Calculated properties

According to B3LYP, ThOTe (P4/nmm) (remark: it relaxed far from the starting structure) has a calculated band gap of 2.2 eV. Measurements on it find an optical gap of 1.45 eV (at an unstated temperature, by optical absorption, on a single crystal).
At the HLE16 level, monoclinic C6N6O3 (P21, no. 4) shows a calculated band gap of 2.9 eV.
At the r²SCAN+D3 level, nichromite (nickel(II) chromite) (remark: D3 may have made this false) shows a calculated band gap of 1.1 eV. When NiCr2O4 (Fd-3m) is measured, the optical gap is 1.8 eV (spinel, ceramic, 298 K, UV-Vis absorption).
According to SOGGA11-X, orthorhombic Ga3P2As (Pmn21, no. 31) (using the Al3P2As cell parameters) has a calculated band gap of 3.7 eV.
According to r2SCAN, rhombohedral InAlO3 (R3c, no. 161) has a calculated band gap of 3.1 eV.
At the GW (G0W0 from r²SCAN) level, tetragonal AgIn5Se4S4 (P-42m, no. 111) shows a calculated band gap of 1.4 eV.
According to PBEsol, the (11-20) facet of rhombohedral AgSn2Sb (R-3m, no. 166) (film 6.3 angstroms in thickness) has a calculated band gap of 0.0 eV.
At the OFR2 level, hexagonal LaCO3F (P-62m, no. 189) (shear strain of +2.4% between the [0001] and [11-20] directions) shows a calculated band gap of 4.6 eV.
At the HSE06 level, monoclinic Mg3Ru5P4 (Pm, no. 6) shows a calculated band gap of 0.0 eV.
According to LDA, hexagonal La2O2S (P-3m1) has a calculated band gap of 2.8 eV.
According to HSE06, GaAl6P4As3 (R3m) (+2% biaxial strain in the (11-20) plane) has a calculated band gap of 1.9 eV.
At the HSE06 level, LiCeZrS4 (Imma) shows a calculated band gap of 1.8 eV.
According to r²SCANh, Sr3Hg3Sb4 (I-43d) has a calculated band gap of 0.7 eV.
At the HSE06 level, orthorhombic Cs2RuBr2F4 (Fmmm, no. 69) shows a calculated band gap of 2.1 eV.
According to HSE06, MgGaAlSnAs4 (I-4) has a calculated band gap of 1.6 eV.
At the HSEsol+SOC level, the (001) facet of tetragonal HfTiSi (P4/nmm, no. 129) (film 14.5 angstroms in thickness) shows a calculated band gap of 0.0 eV.
At the r2SCAN level, monoclinic Cu3AsS3 (C2/c, no. 15) shows a calculated band gap of 1.0 eV. As measured, Cu3AsS3 (I-43m) has a band gap of 1.0 eV (approximate).
At the r²SCAN+D3(BJ) level, trigonal In2Bi2Se5 (P-3m1, no. 164) (-1.5% (0001) biaxial strain) shows a calculated band gap of 0.0 eV.
According to HSE06, monoclinic Tl2CoCr2Se6 (C2/m, no. 12) has a calculated band gap of 0.0 eV.
At the GW (G0W0 from r²SCAN) level, inverse spinel dizinc stannate (Imma, no. 74) shows a calculated band gap of 3.2 eV.
According to M06-SX, cubic Au3In (Pm-3m, no. 221) (using the Pd3In cell parameters) has a calculated band gap of 0.0 eV.
According to r2SCAN, tetragonal YHf4Zn5 (P4/mmm, no. 123) has a calculated band gap of 0.0 eV.
At the HSE06 level, monoclinic Tl3MoBr7 (Cm, no. 8) shows a calculated band gap of 0.2 eV.
According to r²SCAN+U, monoclinic Ba2Ni2ClF7 (P21/m, no. 11) has a calculated band gap of 4.7 eV.
According to LDA, MgPb2S2Se (Immm) has a calculated band gap of 0.4 eV.
At the GW (G0W0 from PBEsol) level, monoclinic dibarium trisilicate (P21, no. 4) (-0.75% (001) biaxial strain) shows a calculated band gap of 6.7 eV.
According to BEEF-vdW, rhombohedral Co5Cu3 (R-3m, no. 166) (+2.25% (0001) biaxial strain) has a calculated band gap of 0.0 eV.
At the HSE06 level, cubic Ag9GaSe6 (P213, no. 198) shows a calculated band gap of 0.7 eV.
At the WC level, Al3N2P (Imm2) (+0.8% biaxial strain in the (001) plane) shows a calculated band gap of 0.0 eV.
At the HSE06 level, tetragonal Pt2CoAl3 (P4/mmm, no. 123) (uniaxially strained by -0.75% along [110]) shows a calculated band gap of 0.0 eV.
At the TASK level, triclinic SbSiSe (P-1, no. 2) shows a calculated band gap of 1.4 eV.
At the r2SCAN level, tetragonal YPt7Bi2P2 (I4/mmm, no. 139) shows a calculated band gap of 0.0 eV.